Simulation summary

When TaVC2 [R3m] (on the lattice of TaSiC2) is calculated with optB88-vdW, the calculated band gap is 0.0 eV. In the lab, BiCdO2I (alloy, I4/mmm) shows a band gap of 2.52 eV (nanostructure, optical absorption edge). When monoclinic BiCdO2I [P2_1/m] is calculated with HSE06, the calculated band gap is 3.0 eV. When anti-Ruddlesden–Popper Ca4Bi2O is calculated with HSE06, the calculated band gap is 1.5 eV. When CaSiB3 [I41/amd] is calculated with r2SCAN, the calculated band gap is 0.0 eV. We ran r2SCAN on Rb2UTiO6 [P4/nmm] and found that its calculated band gap is 2.0 eV. When Li2Tl2HfSe4 [P42/nnm] is calculated with HSE06, the calculated band gap is 2.5 eV. When monoclinic Sr6PbSn2Se9 [Cm] is calculated with r²SCAN+rVV10, the calculated band gap is 2.0 eV. When trigonal ordered Ga0.5Al0.5N [P3m1] ((0001) plane strained biaxially by +1%) is calculated with LDA, the calculated band gap is 2.8 eV.